When unstrained LiCl (rock-salt, Fm-3m) is measured, the band gap is 9.5 eV (approximate). Calculations on B1 lithium chloride (-1.5% (110) biaxial strain) with GW (G0W0@PBE) yield a calculated E_g of 9.00 eV. Calculations on Ce2O2(CN2) (No. 164) with r2SCAN yield an atomic volume of 16.0 Å³/atom. Calculations on GeSi2 (No. 164) with SevenNet-0 (machine-learned potential) yield a lowest ω_opt(Γ) (< 0 if imaginary) of 78.71 cm-1. Calculations on bcc vanadium metal with r2SCAN yield a DOS within ~0.2 eV of E_F of 1.694 states/eV per atom and an average v_F of 4.052 10⁵ m/s. With r2SCAN, we obtain for a Mg-for-Cd substitution (site 3 of 4) in Cd6SSe5 (No. 146) (substituted fraction x = 1/12) an a of 7.447 Å, a c-axis lattice parameter of 21.02 Å, an average bond length at the dopant site (4 nearest neighbors) of 2.575 Å and a ΔV_atom/V_atom of -0.760 %. With PBE, we obtain for Y2Hf4O11 (P-1) a volumetric mass density of 8.42 g cm⁻³, an energy relative to the most stable decomposition products of 40 meV per atom and an energy of cohesion of 7.50 eV atom⁻¹. Experimentally, CdTe (P63mc) has a band gap of 1.47 eV (film, UV-Vis absorption). With GLLB-SC, we obtain for wurtzite cadmium(II) telluride a calculated E_g of 1.50 eV. Calculations on AlSi2P5 (No. 9) with r2SCAN yield a volumetric mass density of 2.92 g cm⁻³, an energy relative to the most stable decomposition products of 46 meV per atom, an energy of cohesion of 3.99 eV atom⁻¹ and a density of states at the Fermi level of 0.05 per eV per atom. Calculations on CuMgPdSn (No. 216) with LDA yield a lowest ω_opt(Γ) (< 0 if imaginary) of 93.75 cm-1. With r2SCAN, we obtain for MgTiN2 (No. 166) a calculated minimum direct energy gap of 1.70 eV. With r2SCAN, we obtain for CeRu3C (Pm-3m) an electrical resistivity of a square nanowire 8 nm wide at 300 K (r2SCAN) of 40.1 μΩ·cm. Experiment gives ZrC (Fm-3m) at ambient pressure a zone-centre TO phonon of 13 THz (zone-centre optical mode, TO and LO not distinguished). With PET-OMAD-S (machine-learned potential), we obtain for rock-salt zirconium monocarbide (under an applied pressure of 16 GPa) (remark: without LO-TO splitting) a highest phonon wavenumber at q = 0 (without LO–TO splitting) of 474 cm-1. With r²SCAN with spin-orbit coupling, we obtain for AgHgGaSe3 (No. 20) a bandgap computed using r2SCAN with SOC of 0.95 eV. Experimentally, GeAs2Te4 (R-3m) has a density of 6.26 g/cm³ (trigonal, X-ray density). With optB86b-vdW, we obtain for GeAs2Te4 (No. 166) a volumetric mass density of 6.26 g cm⁻³ and an energy relative to the most stable decomposition products of 9 meV per atom. Experiment gives Cu2CoSnSe4 (I-42m) a density of 5.6699 g/cm³ (tetragonal, calculated from X-ray cell). Calculations on Cu2CoSnSe4 (I-42m) with r2SCAN yield a volumetric mass density of 5.69 g cm⁻³. With HSE06, we obtain for Na4Sb(PO4)3 (No. 155) a calculated E_g of 5.05 eV. With PET-OMat-S (machine-learned potential), we obtain for VFeBi (No. 216) a Hill-averaged shear modulus G_H of 25.50 GPa, a VRH-averaged elastic modulus E of 72.25 GPa, an elastic constant C11 of 239.1 GPa, an elastic constant C12 of 96.62 GPa, an elastic constant C44 of 10.63 GPa and a Poisson's ratio (Voigt–Reuss–Hill average) of 0.416. With PBEsol, we obtain for RhPdSi (No. 189) a volumetric mass density of 9.63 g cm⁻³ and a density of states at the Fermi level of 0.59 per eV per atom. Experimentally, AgO (P21/c) has a density of 7.5 g/cm³ (298 K). With PBE, we obtain for AgO (silver monoxide) (No. 131) (ISPIN = 1) a volumetric mass density of 6.82 g cm⁻³, an energy of cohesion of 2.92 eV atom⁻¹ and a density of states at the Fermi level of 0.44 per eV per atom. In the lab, Mg3Sb2 (P-3m1) shows a shear modulus of 15.7 GPa (resonant ultrasound spectroscopy), a Young's modulus of 41 GPa (approximate value), a longitudinal speed of sound of 3.794 km/s (polycrystal, resonant ultrasound spectroscopy), a transverse speed of sound of 1.98 km/s and a Debye temperature of 241 K (single crystal, calorimetric, T^3 term of low-temperature heat capacity). Calculations on Mg3Sb2 (C2/m) with PBEsol yield a Hill-averaged shear modulus G_H of 19.35 GPa, a VRH-averaged elastic modulus E of 50.83 GPa, a Poisson's ratio (Voigt–Reuss–Hill average) of 0.313, an isotropic aggregate V_P of 4.183 km/s, a shear sound speed (polycrystalline) of 2.180 km/s and a Debye characteristic temperature from elastic data of 245.7 K. With r2SCAN, we obtain for NaLu2O2N (No. 164) a volumetric mass density of 8.81 g cm⁻³, an energy relative to the most stable decomposition products of 2 meV per atom and an energy of cohesion of 6.10 eV atom⁻¹. Calculations on Ba2CrPuO6 (Fm-3m) with r²SCAN+U yield a volumetric mass density of 7.78 g cm⁻³ and an energy relative to the most stable decomposition products of -32 meV per atom. Calculations on MgPb3 (No. 221) with r2SCAN yield a ΔH_f of 0.00 eV atom⁻¹. Measurements on unstrained InN (wurtzite, P63mc) find an electron mobility of 3200 cm²/(V s) and a hole mobility of 30 cm²/(V s) (300 K). Calculations on hexagonal indium(III) nitride (+2.4% (0001) biaxial strain) with PBEsol on HSE06 bands+SOC yield an electron mobility (directional average, 300 K) of 5120 cm2/V·s, a 300 K electron mobility averaged within the strain plane of 5568 cm2/V·s, a μ_n (300 K, normal to strain plane) of 4224 cm2/V·s, a p-type carrier mobility at 300 K (orientational average) of 79.39 cm2/V·s, an average hole mobility in the strained plane at 300 K of 50.10 cm2/V·s and a hole mobility perpendicular to the strained plane at 300 K of 138.0 cm2/V·s.